First-principles data

We ran r2SCAN on sulvanite Cu3NbS4 and found that its cell volume per atom is 20.6 Å^3/atom. When Cu3NbS4 (P-43m) is measured, the volume is 20.80 Å³/atom (294 K, diffraction).
We ran r2SCAN on Ti3Nb2CN4 (R-3m) and found that its bulk modulus K is 299 GPa.